At the r2SCAN level, marcasite-type OsP2 (Pnnm) shows a C44 of 120 GPa, a C55 of 218 GPa and a C66 of 199 GPa.

When PbO (P4/nmm) is measured, the volume is 19.67 Å³/atom (182 K, diffraction). According to r2SCAN, orthorhombic PbO (Cmcm, No. 63) has a mean atomic volume of 24.7 A^3/atom.

At the r2SCAN level, pyrochlore Sn₂Tm₂O₇ shows a principal EFG component V_zz at the Sn site of 11.0 ×10²¹ V/m² and a quadrupole asymmetry parameter for tin of 0.00.

According to r2SCAN, tetragonal Pt₆MgSb (P4/mmm, No. 123) has a volume-normalized absorption cross section of a small nanosphere in water (400–700 nm) of 9.7 μm²/μm³ and a volume-normalized absorption cross section of a small nanosphere in water (700–1350 nm) of 3.0 μm²/μm³.

In the lab, unstrained AlSb (F-43m) shows a band gap of 1.58 eV (indirect). According to HSE06, hexagonal AlSb (P6₃/mmc, No. 194) ((0001) plane strained biaxially by -2%) has a theoretical band gap E_g of 0.00 eV.

According to r2SCAN+rVV10, orthorhombic Cd₂HgSe₂S (Cmc2₁, No. 36) has a gravimetric heat capacity at constant volume (298 K) of 0.232 J g⁻¹ K⁻¹.

At the r2SCAN+U level, double perovskite IrNiSr₂O₆ (P2₁/c, No. 14) shows a bulk modulus B of 151 GPa.

According to HSE06, triclinic C₉H₉BrCuN₅ (P1̄, No. 2) has a theoretical smallest direct gap of 3.59 eV and a theoretical E_g (with SOC) of 3.56 eV.

According to LDA, the (111) surface plane of cubic In₈ZnAg₃ (Pm3̄m, No. 221) (slab thickness = 3.8 Å) (remark: doubtful: it includes the strain energy of another functional's geometry) has a γ_surf of 0.61 J/m2.

According to MACE-MPA-0 (machine-learned potential), tetragonal SnWSr₄O₈ (P4/mmm, No. 123) (uniaxial strain ∥ [100]: +4.5%, transverse dimensions constant) has an E(ε) − E(0) of 16.69 meV/atom and a σ_uniaxial (tensile > 0) of 7.181 GPa.

At the LDA level, tetragonal GaYSiGe (P4/mmm, No. 123) (2:2 superlattice) (remark: doubtful: it includes the strain energy of another functional's geometry) shows a ΔE_f of -0.46 eV atom⁻¹.

At the r2SCAN with spin–orbit coupling level, holes in rhombohedral Al₂CO (R3̄m, No. 166) (remark: The undoped crystal's own electrons and holes change the coefficient by 10 μV/K or more up to 10¹⁸ per cm³ at 900 K, and the second set's often at heavier doping and lower temperature too. Those values hang on the gap, and on giving electrons and holes the same relaxation time. r2SCAN usually makes a gap too narrow. HSE06 gives these bands a gap of 1.76 eV) shows a maximum power factor per unit relaxation time (PF/τ) at 300 K of 13 ×10¹⁰ W/(m K² s), a maximum power factor per unit relaxation time (PF/τ) at 600 K of 26 ×10¹⁰ W/(m K² s) and a maximum power factor per unit relaxation time (PF/τ) at 900 K of 39 ×10¹⁰ W/(m K² s).

At the HSE06 level, orthorhombic Hg₃Na₂S₄ (Pbca, No. 61) shows a theoretical band gap E_g of 2.21 eV.

At the r2SCAN level, trigonal Bi₂LaBa₃O₉ (P3̄m1, No. 164) shows a density of states at the Fermi energy of 0.13 per eV per atom.

According to PBEsol, tetragonal W₃Ta₂ (P4/mmm, No. 123) has a lowest q = 0 optical phonon frequency ν_opt (minus sign if imaginary) of 48.77 1/cm.

According to HSE06, rhombohedral RbAsF₆ (R3̄, No. 148) has a theoretical band gap E_g of 8.25 eV.

According to r2SCAN, orthorhombic Ag₄BrF₃ (Cmmm, No. 65) has a ΔE_f of -0.95 eV atom⁻¹.

According to HSE06, orthorhombic ordered Mg₀.₈Hg₀.₂Se₀.₄Te₀.₆ (Imm2, No. 44) (in the Mg₄MnSe₂Te₃ lattice) (remark: without LO-TO splitting) has a top zone-centre optical mode of 303 1/cm.

According to HSE06 with spin–orbit coupling, the InAs/Ga₀.₆₈₇₅In₀.₃₁₂₅As heterojunction on InP(001) has a barrier height for electrons going from InAs to Ga0.6875In0.3125As of 0.193 eV, a barrier height for holes going from InAs to Ga0.6875In0.3125As of 0.0770 eV, a theoretical energy gap of InAs of 0.319 eV and a theoretical energy gap of Ga0.6875In0.3125As of 0.589 eV.

At the r2SCAN+rVV10 level, monoclinic HgCuTl₂I₆ (C2/m, No. 12) shows an n-type DOS effective mass of 3.7 m₀, an effective conduction band density of states (300 K) of 1.8e+20 cm⁻³, a gap to the next-higher conduction band in the same spin channel of 1.17 eV, a m_h of 1.9 m₀, a m_h* (DOS) of 2.8 m₀ and a valence-band effective DOS at 300 K of 1.2e+20 cm⁻³.

At the r2SCAN level, tetragonal In₆Ba₁₁O₃ (I4/mcm, No. 140) shows a shear modulus of 19.4 GPa, a Young's modulus E of 48.7 GPa, a Poisson's coefficient ν of 0.25, a density ρ of 5.56 g/cm³, a K of 32.9 GPa and a universal anisotropy index A^U of 0.02.

At the r2SCAN level, tetragonal BiAg₂Pd₅ (I4/mmm, No. 139) shows a total DOS at the Fermi energy calculated with SOC of 0.45 per eV per atom.

According to r2SCAN, rhombohedral Ga₈ZrC₇ (R3̄m, No. 166) has a shear modulus of 115 GPa and a Young's modulus E of 277 GPa.

In experiments on InAs (F-43m), the formation enthalpy is -60 kJ/mol (at 298 K, by tin solution calorimetry). At the r2SCAN+rVV10 level, tetragonal InAs (P4₂/mnm, No. 136) shows a ΔE_f of -0.28 eV atom⁻¹.

At the r2SCAN level, Sc3Mg3Zn2 (R3m) shows an ε_1 at 633 nm of -2.4 and an optical dielectric constant (imaginary part, 633 nm) of 19.

At the r2SCAN level, barylite-1O (Be₂BaSi₂O₇) shows a Fröhlich α (electrons) of 2.76, an E_b (electron polaron) of 158 meV, an e⁻ polaron eff. mass of 0.79 m₀, a hole Fröhlich coupling constant of 10.4 and a mean longitudinal optical phonon energy of 55 meV.

According to r2SCAN, monoclinic TaMgLaCaO₆ (Pc, No. 7) has a C11 of 276 GPa, a C12 of 101 GPa, a C13 of 107 GPa, a C22 of 244 GPa, a C23 of 98.3 GPa and a C33 of 253 GPa.

At the r2SCAN with spin–orbit coupling level, MgHg3Se4 (I-42m) (remark: The undoped crystal's own electrons and holes change the coefficient by 10 μV/K or more up to 10¹⁹ per cm³ at 600 K and up to 10²⁰ at 900 K, and the second set's often at heavier doping and lower temperature too. Those values, of which some even have their sign reversed, hang on the gap, and on giving electrons and holes the same relaxation time. r2SCAN usually makes a gap too narrow. HSE06 gives these bands a gap of 0.69 eV) shows a Seebeck coefficient S of the undoped material at 300 K of -340 uV/K, a Seebeck coefficient S of the undoped material at 600 K of -172 uV/K and a Seebeck coefficient S of the undoped material at 900 K of -123 uV/K.

At the r2SCAN level, orthorhombic AgZr₂ (Cmcm, No. 63) shows a nearest-neighbour Zr–Ag distance of 2.97 Å and a Zr–Zr nearest-neighbor distance of 3.10 Å.

According to r2SCAN, orthorhombic InMg₂SbN₄ (Pmn2₁, No. 31) has an electron effective mass m_e* along the a direction of 0.17 m₀, a conduction-band effective mass along c of 0.18 m₀ and an electron effective mass along b of 0.20 m₀.

According to r2SCAN, monoclinic Bi₄Ca₂Sr₃ (P2₁/c, No. 14) has a r2SCAN band gap without spin-orbit coupling of 0.15 eV.

According to r2SCAN+rVV10, rhombohedral Ca₈SrAs₆ (R3̄, No. 148) has an n-type DOS effective mass of 1.9 m₀, an effective conduction band density of states (300 K) of 6.8e+19 cm⁻³, a splitting between the lowest and second-lowest conduction bands of 0.03 eV, a m_h of 0.69 m₀, a m_h* (DOS) of 1.1 m₀ and a valence-band effective DOS at 300 K of 3.1e+19 cm⁻³.